Calculated properties

When zirconium(IV) selenide (ZrSe<sub>2</sub>) (space group P-3m1) is calculated with QSGW, the smallest direct gap from quasiparticle self-consistent GW is 1.92 eV. As measured, it has a smallest direct gap of 1.61 eV.